{"compound": "Mo₃C₂", "space_group": "C2/m", "method": "LDA", "cell volume per atom [A^3/atom]": 11.2}
{"compound": "GdZr₆VO₁₆", "space_group": "P1", "method": "r2SCAN", "cell volume per atom [A^3/atom]": 11.8}
{"compound": "RuNi₂Ge₃", "space_group": "P4/mmm", "method": "MACE-MPA-0 (machine-learned potential)", "cell volume per atom [A^3/atom]": 13.3}
{"compound": "NbMoCN", "space_group": "R3m", "system": "10 GPa", "method": "HSE06", "cell volume per atom [A^3/atom]": 10.3}
{"compound": "beta-antimony tribromide", "method": "r2SCAN+rVV10", "cell volume per atom [A^3/atom]": 33.2, "experiment": "volume = 34.31 Å³/atom (diffraction)"}
{"compound": "HfRuGa", "space_group": "P6̄2m", "method": "r2SCAN", "cell volume per atom [A^3/atom]": 16.1}
{"compound": "Pd₅SbAs", "space_group": "P4/mmm", "method": "r2SCAN", "cell volume per atom [A^3/atom]": 16.4, "experiment": "Pd5SbAs (Fd-3m): volume = 16.53 Å³/atom (diffraction)"}
{"compound": "In₃Ga₂P₄As", "space_group": "Imm2", "system": "-1% isotropic strain within the (001) plane", "method": "SevenNet-0 (machine-learned potential)", "cell volume per atom [A^3/atom]": 24.3}
{"compound": "Ag₆ZnAl", "space_group": "P4/mmm", "method": "r2SCAN", "cell volume per atom [A^3/atom]": 16.6}
{"compound": "RbLiAg₂Se₂", "space_group": "C2/m", "method": "PET-OMat-S (machine-learned potential)", "cell volume per atom [A^3/atom]": 33.6}
{"compound": "Na₄ScPu₃S₈", "space_group": "R3̄m", "method": "r2SCAN", "cell volume per atom [A^3/atom]": 22.9}
{"compound": "CaMgScIn", "space_group": "F4̄3m", "method": "PBEsol", "cell volume per atom [A^3/atom]": 24.5}
{"compound": "Rb₂AgHgCl₆", "space_group": "P2₁/c", "method": "r2SCAN+rVV10", "cell volume per atom [A^3/atom]": 28.0}
{"compound": "CeNiHg", "space_group": "P-62m", "method": "r2SCAN+rVV10", "cell volume per atom [A^3/atom]": 20.0}
{"compound": "Na₃TeO₃F₃", "space_group": "R3", "system": "12 GPa", "method": "MACE-MPA-0+D3(BJ) (machine-learned potential)", "cell volume per atom [A^3/atom]": 11.7}
{"compound": "zinc oxide", "space_group": "R3m", "method": "PBEsol", "cell volume per atom [A^3/atom]": 11.8, "experiment": "ZnO (P63mc): volume = 11.90 Å³/atom (293 K, diffraction)"}